crystal	space group	case	method	result	lab value
ScLi₄TeBr₅	C2/m	-	hybrid DFT (HSE06)	calculated Eg (direct) 2.85 eV; density 3.65 g cm⁻³	-
Nb₃CsS₆	P6₃/mcm	-	DFT (r2SCAN)	density 3.80 g cm⁻³; crystal binding energy relative to isolated atoms 5.19 eV per atom; D(EF) 0.53 per eV per atom	-
Mg₂CaTeO₆	R3	-	r2SCAN+rVV10	density 4.59 g cm⁻³; formation energy with respect to competing phases 41 meV/atom; crystal binding energy relative to isolated atoms 5.01 eV per atom	-
Mo₂Fe₂KO₁₀H₃	C2/m	-	r2SCAN+U	max. atomic moment 3.44 μ_B; spontaneous magnetization 0.00 T; energy by which FM order is favored over the best competing order -8 meV per magnetic atom	-
anatase (TiO₂)	-	-	PBEsol, at 300 K with vibrations	finite-temperature volume V at 300 K (DFT-PBEsol, vibrations included) 11.42 Å3/atom	volume 12.01 Å³/atom (diffraction)
HgTe	Cmce	-	r2SCAN+rVV10	gravimetric O₂ uptake in the first step 9.7 %	-
ZrBrCl₂	Cmcm	-	optB86b-vdW	formation enthalpy -1.78 eV per atom	-
antifluorite Rb2S	Fm-3m	-	HSE06@PBE	calculated min. direct gap 3.288 eV	-
FeLiO₂	C2/m	-	r2SCAN+U	max. atomic moment 3.87 μ_B; spontaneous magnetization 0.00 T; energy by which FM order is favored over the best competing order -133 meV per magnetic atom	FeLiO2 (tetragonal, I41/amd): ordered moment 4.5 μB (for Fe, 77 K)
ThCaF₆	Fm-3m	-	hybrid DFT (HSE06)	calculated Eg (direct) 9.13 eV; density 3.53 g cm⁻³; formation energy with respect to competing phases 46 meV/atom	-
WNb3	P4/mmm	-0.8% biaxial strain in the (100) plane	PET-OMat-S (machine-learned potential)	minimum optical phonon frequency ω_min at the Γ point (imaginary modes negative) 130.5 cm⁻¹	-
anti-CdI2-type Ta₂C	-	+1% uniaxial strain along [0001]	DFT (r2SCAN)	phonon-limited basal-plane resistivity at 300 K 16.11 micro-ohm cm; e-ph resistivity at 300 K (I ∥ c) 12.88 micro-ohm cm; electron-phonon coupling constant λ 0.194; electronic mean free path ℓ at 300 K 17.28 nm	unstrained Ta2C (P-3m1): resistivity 49 μΩ cm (293 K)
villiaumite (NaF)	-	-3% uniaxial strain along [110], other dimensions held	DFT (PBEsol)	effective mass of electrons 0.56 m₀	-
HgK₂SiTe₄	I-42m	-	hybrid DFT (HSE06)	calculated Eg (direct) 1.68 eV; density 4.99 g cm⁻³; formation energy with respect to competing phases 1 meV/atom	-
Ag₄Sc	I4/m	-	r2SCAN+rVV10	formation enthalpy -0.19 eV per atom	-
Pt₆SrP₂	Pa-3	-	DFT (r2SCAN)	V/N 17.2 Å3/atom	volume 16.90 Å³/atom (296 K, diffraction)
AuCs	Pnma	-	hybrid DFT (HSE06)	calculated band gap 0.85 eV	AuCs (CsCl type, Pm-3m): optical gap 2.6 eV (298 K)
HgIF	P-6m2	-	hybrid DFT (HSE06)	density 6.92 g cm⁻³; formation energy with respect to competing phases 253 meV/atom	-
fcc La	-	-	DFT (r2SCAN)	calculated band gap 0.00 eV	band gap 0 eV (a metal, no gap)
ZrPCl	P3m1	+2.4% biaxial strain in the (0001) plane, other dimensions held	r2SCAN+rVV10	strain-induced change in total energy 10.34 meV/atom; average in-plane stress (σxx + σyy)/2 (tensile > 0) 2.866 GPa	-
Ni₁₆Ti₇Si₆	Fm-3m	compare: mixture	DFT (PBE)	volume per atom (PBE) 12.30 Å3/atom; formation energy (DFT-PBE) -0.646 eV per atom	-
Ra2LaBiO6	R-3	-	hybrid DFT (HSE06)	calculated band gap 3.58 eV	-
BiSbTe3	C2/m	sheet, 1 layer	PET-OMAD-S+D3(BJ) (machine-learned potential)	energy of cleavage 0.74 J m-2	-
ZnAg₂TeI₂	Pmn2₁	-	r2SCAN+rVV10	V/N 32.0 Å3/atom	-
rhombohedral BaTiO3	R3m	+3% uniaxial strain along [0001], other dimensions held	DFT (PBEsol)	mean distance to the closest neighbouring atom 2.052 Å; d_min(Ba–first shell) 2.781 Å; longest center-to-vertex distance in the Ba coordination polyhedron 2.983 Å	-
MoNbN₂	P6₃/mmc	-	RPBE	DOS near EF (about ±0.2 eV) 0.300 states/eV per atom	-
TiAgO₂F	Ima2	-	the Bethe-Salpeter equation (on r2SCAN's bands)	Eb^BSE (lowest singlet exciton) 0.405 eV; first bright exciton energy above S1 0.000 meV; total oscillator strength of the first bright excitonic transition 0.94 per nm³; lowest bright exciton oscillator strength for optimally polarised light 2.8 per nm³	-
Ni2MnF6	P312	-	DFT (PBE)	density 4.47 g cm⁻³; formation energy with respect to competing phases 60 meV/atom; crystal binding energy relative to isolated atoms 4.15 eV per atom	-
In₂PAs	P-4m2	-	DFT (PBEsol)	V/N 26.7 Å3/atom	-
VCuF₆	P-1	-	DFT (r2SCAN)	max. atomic moment 0.75 μ_B; spontaneous magnetization 0.00 T	-
zircon-type LuPO₄	I4₁/amd	-	DFT (PBEsol)	shear modulus (VRH average) 72.13 GPa; VRH Young's modulus 187.7 GPa; elastic constant C11 293.9 GPa; elastic constant C12 32.75 GPa; elastic constant C13 104.2 GPa	shear modulus 73.3 GPa (Hill average of elastic constants measured by Brillouin scattering), Young's modulus 192.1 GPa (Hill average of elastic constants measured by Brillouin scattering), C11 320 GPa (Brillouin scattering), C12 36 GPa (Brillouin scattering), C13 115 GPa (Brillouin scattering)
AgBiF4	P4/mmm	-	DFT (r2SCAN)	density 7.16 g cm⁻³; crystal binding energy relative to isolated atoms 3.56 eV per atom	-